First-principles data

kieserite-type MgSeO4·H2O (C2/c) by r²SCAN (remark: without LO-TO splitting) => top optical phonon 3305 cm⁻¹
SrIrGe2 (R-3m) by LDA (remark: without LO-TO splitting) => top optical phonon 208 cm⁻¹
CuSr2N2 (I4/mmm) by PBEsol (remark: without LO-TO splitting) => top optical phonon 668 cm⁻¹
CuLiS (P63/mmc) by PET-OMat-S (machine-learned potential) (remark: without LO-TO splitting) => top optical phonon 356 cm⁻¹
Mg7Ba6F26 (Immm) by r²SCAN (remark: without LO-TO splitting) => top optical phonon 554 cm⁻¹
Rb3Bi3Te2SSe3 (Cm), on the lattice of K3Bi3Te2SSe3 by r²SCAN (remark: without LO-TO splitting) => top optical phonon 208 cm⁻¹
C26H18Se2 (P-1), under 0.5 GPa by HSE06+D3(BJ) (remark: without LO-TO splitting) => top optical phonon 3243 cm⁻¹
Gd2SrO4 (Fd-3m) by r²SCAN (remark: without LO-TO splitting) => top optical phonon 544 cm⁻¹
AlInCu2O4 (P2/m) by LDA (remark: without LO-TO splitting) => top optical phonon 728 cm⁻¹
Mo3HfN4 (Pm-3m) by PET-OMat-S (machine-learned potential) (remark: without LO-TO splitting) => top optical phonon 507 cm⁻¹
BiSI (P21/m) by r²SCAN+D3(BJ) (remark: without LO-TO splitting) => top optical phonon 255 cm⁻¹ [experiment: BiSI (Pnma): highest zone-centre phonon = 284 cm⁻¹ (film, Raman)]
Co6FePt (Cmmm) by PET-OMat-S (machine-learned potential) (remark: without LO-TO splitting) => top optical phonon 259 cm⁻¹
Al4InP4As (Imm2) by PBEsol (remark: without LO-TO splitting) => top optical phonon 451 cm⁻¹
Ir2HfLa (P4/mmm) by PBEsol (remark: without LO-TO splitting) => top optical phonon 174 cm⁻¹
Ni3CoInBi (P-6m2) by PET-OMat-S (machine-learned potential) (remark: without LO-TO splitting) => top optical phonon 227 cm⁻¹
B4CO4 (I-4) by r²SCAN (remark: without LO-TO splitting) => top optical phonon 1174 cm⁻¹
Al5La3O12 garnet by r²SCAN (remark: without LO-TO splitting) => top optical phonon 804 cm⁻¹
Cu4HfSc (P4/mmm) by PET-MAD-S 1.6 (machine-learned potential) (remark: without LO-TO splitting) => top optical phonon 250 cm⁻¹
TaSiP (P4/nmm) by PET-MAD-S 1.6 (machine-learned potential) (remark: without LO-TO splitting) => top optical phonon 456 cm⁻¹
Bi2IrLiO6 (R3) by r²SCAN (remark: without LO-TO splitting) => top optical phonon 627 cm⁻¹
CuAgZr2 (P4/mmm) by r²SCAN (remark: without LO-TO splitting) => top optical phonon 183 cm⁻¹
TlLiO (Pmmn) by MACE-MPA-0 (machine-learned potential) (remark: doubtful: it relaxed to a cell whose proportions differ from the given one's by over 8%; without LO-TO splitting) => top optical phonon 523 cm⁻¹
LaYGaIn (F-43m) by PBEsol (remark: without LO-TO splitting) => top optical phonon 137 cm⁻¹
B2NP (P3m1), under biaxial strain of +3% in the (10-10) plane by r²SCAN (remark: without LO-TO splitting) => top optical phonon 919 cm⁻¹